r2SCAN run on monoclinic Cu2O4Sc (space group C2/c), at 300 K finished: κ_L = 13 W/(m K), κ_lat without phonon-isotope scattering = 13 W/(m K), κ_ph with boundary scattering for 100 nm grains = 8.5 W/(m K), phonon thermal diffusivity D_ph = 4.0 mm²/s, volumetric heat capacity at constant volume = 3.20 MJ/(m³ K), C_v-weighted anharmonic phonon linewidth as % of frequency = 1.1
r2SCAN run on garnet-type F12Li3Na3Sc2, at 300 K finished: κ_L = 1.5 W/(m K), κ_lat without phonon-isotope scattering = 1.5 W/(m K), κ_ph with boundary scattering for 100 nm grains = 1.4 W/(m K), phonon thermal diffusivity D_ph = 0.51 mm²/s, volumetric heat capacity at constant volume = 2.84 MJ/(m³ K), C_v-weighted anharmonic phonon linewidth as % of frequency = 7.6
r2SCAN run on monoclinic GeS6Si2 (space group C2/c), at 300 K finished: lattice thermal conductivity along the a axis = 3.4 W/(m K), κ_L,b = 2.9 W/(m K), phonon thermal conductivity parallel to c = 2.8 W/(m K)
r2SCAN+rVV10 run on 2H-molybdenum diselenide, at 300 K finished: lattice thermal conductivity along the a axis = 49 W/(m K), κ_L,b = 49 W/(m K), phonon thermal conductivity parallel to c = 3.1 W/(m K) [expt.: thermal conductivity 35 W/(m K) (in the basal plane, 295 K, time-domain thermoreflectance), thermal conductivity 2.5 W/(m K) (along c, 295 K, time-domain thermoreflectance)]
r2SCAN run on orthorhombic ErGeNaO4 (space group Pnma), at 300 K finished: lattice thermal conductivity along the a axis = 3.9 W/(m K), κ_L,b = 6.1 W/(m K), phonon thermal conductivity parallel to c = 4.5 W/(m K)
r2SCAN run on SiO2 (space group I-43m), at 300 K finished: κ_L = 2.8 W/(m K), κ_lat without phonon-isotope scattering = 2.8 W/(m K), phonon thermal diffusivity D_ph = 2.1 mm²/s, volumetric heat capacity at constant volume = 1.31 MJ/(m³ K) [expt.: SiO2 (amorphous, vitreous silica): thermal conductivity 1.4 W/(m K) (298 K)]
r2SCAN+U run on monoclinic CaF5Fe (space group P21/c), at 300 K finished: lattice thermal conductivity along the a axis = 1.7 W/(m K), κ_L,b = 1.9 W/(m K), phonon thermal conductivity parallel to c = 1.9 W/(m K)
r2SCAN+rVV10 run on rhombohedral indium monosulfide (space group R-3m), at 300 K finished: κ_L = 10 W/(m K), κ_lat without phonon-isotope scattering = 10 W/(m K), κ_ph with boundary scattering for 100 nm grains = 5.8 W/(m K), phonon thermal diffusivity D_ph = 7.0 mm²/s, volumetric heat capacity at constant volume = 1.45 MJ/(m³ K), C_v-weighted anharmonic phonon linewidth as % of frequency = 0.68